First-principles data

* β-SbO2 (C2/c): r2SCAN+rVV10 (remark: without LO-TO splitting) maximum zone-center phonon frequency (no LO-TO splitting) 803 cm^-1
* dicerium tricarbide (#220): r2SCAN mass density 7.08 g/cm³, E_hull (compound itself excluded from the hull) -51 meV/atom, atomisation energy per atom 6.53 eV atom⁻¹, N(EF) 0.70 per eV per atom [measured: density 6.969 g/cm³ (X-ray density)]
* Zr6Mn2N7 (#123): r2SCAN max. atomic moment 3.62 Bohr magnetons, net magnetization 0.00 T, absolute DOS spin polarization at EF 0.0 %, E(lowest non-FM order) − E(FM) -25 meV per magnetic atom
* zirconium nitride fluoride (#14): r2SCAN+rVV10 net spin moment 0.0 μB/atom
* BaCaZr2O6 (Pmm2): PBEsol mass density 5.256 g/cm³, avg. NN distance rNN 2.161 Å, lattice parameter along the a axis 4.140 Å, lattice constant b 8.259 Å, lattice parameter c 4.212 Å, avg. NN distance at the Ca site (4 neighbors) 2.397 Å
* Tm2CO (#15): r2SCAN (remark: 4f moments left out) net spin moment 0.0 μB/atom
* BeAl2C2 (P-3m1): PET-OMat-S (machine-learned potential) lowest zone-center optical phonon frequency (negative if imaginary) -191.1 cm^-1
* NaPbLaI3Br3 (P3): PBE net spin moment 0.0 μB/atom
* fcc copper, external pressure of 16 GPa: GFN1-xTB (tight binding) V/N 12 Å^3/atom [measured: Cu (Fm-3m) at ambient pressure: volume 11.81 Å³/atom (diffraction)]
* PbF2 (P212121), on the lattice of SnF2: PBE calculated VBM–CBM gap 4.3 eV [measured: unstrained PbF2 (phase not stated): band gap 5.8 eV (300 K)]
* zinc-blende aluminium phosphide (#216): QSGW with the vertex Eg (QSGW with vertex corrections) 2.71 eV, smallest direct gap in vertex-corrected quasiparticle self-consistent GW 4.37 eV [measured: band gap 2.45 eV (300 K), smallest direct gap 3.62 eV (experimental value from Madelung's handbook)]
* LiPS4 (#12): r2SCAN net spin moment 0.0 μB/atom
* Ni4Sb2O9 (#9): r2SCAN+U V/N 11 Å^3/atom
* Os2VLu (#221): r2SCAN modulus of rigidity 95 GPa, Young's modulus 248 GPa
* LiBC (P63/mmc): PET-MAD-S 1.6 (machine-learned potential) lowest zone-center optical phonon frequency (negative if imaginary) 171.4 cm^-1, isotropic average of the lattice thermal conductivity tensor at 300 K 76.89 W m⁻¹ K⁻¹, phonon thermal conductivity perpendicular to the c-axis at 300 K 106.3 W m⁻¹ K⁻¹, phonon thermal conductivity along the c-axis at 300 K 18.00 W m⁻¹ K⁻¹, mean κ_lat of the monoisotopic crystal at T = 300 K 86.78 W m⁻¹ K⁻¹
* Mg–P pair in GaN: VASP (PBE+U) energy level above the valence-band maximum (VBM) 0.7199 eV, peak temperature in the DLTS spectrum 310 K, photoluminescence energy 2.25 eV, radiative electron capture rate constant 0.894 10⁻¹³ cm³/s